{"formula": "CeCo₉Ga₄", "sg": "I4/mcm, No. 140", "xc": "r²SCAN", "volume per atom [Å³/atom]": 13.3}
{"formula": "Ta₄C₂SiGe", "sg": "P6̄m2, No. 187", "xc": "PET-OMat-S (machine-learned potential)", "volume per atom [Å³/atom]": 14.1}
{"formula": "RbCrF6", "sg": "R-3", "xc": "r²SCAN", "volume per atom [Å³/atom]": 14.9}
{"formula": "Si₅CSn₄", "sg": "R3m, No. 160", "case": "pressurized to 3 GPa", "xc": "PET-OMat-S (machine-learned potential)", "volume per atom [Å³/atom]": 23.0}
{"formula": "ScAlN2", "sg": "P2/m", "xc": "r2SCAN-L", "volume per atom [Å³/atom]": 9.9}
{"formula": "MgZrRuRh", "sg": "P4mm, No. 99", "xc": "r²SCAN", "volume per atom [Å³/atom]": 16.2}
{"formula": "AgNiP", "sg": "I4/mmm, No. 139", "xc": "DFT-LDA", "volume per atom [Å³/atom]": 13.4}
{"formula": "MgWNi14", "sg": "P4/mmm", "xc": "r²SCAN", "volume per atom [Å³/atom]": 11.1}
{"formula": "In₃Ga₄Sb₃As₄", "sg": "R3m, No. 160", "case": "pressurized to 1.5 GPa", "xc": "GGA-PBEsol", "volume per atom [Å³/atom]": 26.9}
{"formula": "Sc₂Al₃BN₆", "sg": "R3, No. 146", "case": "biaxially strained by +2% in the (0001) plane", "xc": "r²SCAN", "volume per atom [Å³/atom]": 10.9}
{"formula": "Cr2B", "sg": "Fddd", "case": "+3.6% biaxial strain in the (001) plane", "experiment": "unstrained Cr2B (I4/mcm): volume = 9.67 Å³/atom (diffraction)", "xc": "HSE", "volume per atom [Å³/atom]": 9.5}
{"formula": "Sc₃ZnB₄", "sg": "Pmmm, No. 47", "xc": "r²SCAN", "volume per atom [Å³/atom]": 12.1}
{"formula": "Zn(NH2)F", "sg": "P212121", "xc": "r2SCAN+rVV10", "volume per atom [Å³/atom]": 9.3}
{"formula": "sphalerite ZnSe", "experiment": "volume = 22.55 Å³/atom (diffraction)", "xc": "WC", "volume per atom [Å³/atom]": 23.0}
{"formula": "Re4FeOs3", "sg": "P-6m2", "xc": "r²SCAN", "volume per atom [Å³/atom]": 14.0}
{"formula": "Ni₂TeS₂", "sg": "Pmma, No. 51", "xc": "r2SCAN+rVV10", "volume per atom [Å³/atom]": 17.4}